Computed values

MnAlF6 (P-1, triclinic); r²SCAN+U; atomic volume 11 Å^3/atom
K2NbF6 (P-3m1, trigonal); r²SCAN+rVV10; atomic volume 15 Å^3/atom
InAlNSb (P3m1, trigonal); BLYP; atomic volume 24 Å^3/atom
silicon phosphide (SiP) (P-3m1, trigonal); r²SCAN+D4; atomic volume 21 Å^3/atom [expt.: SiP (Cmc21): volume 20.64 Å³/atom (293 K, diffraction)]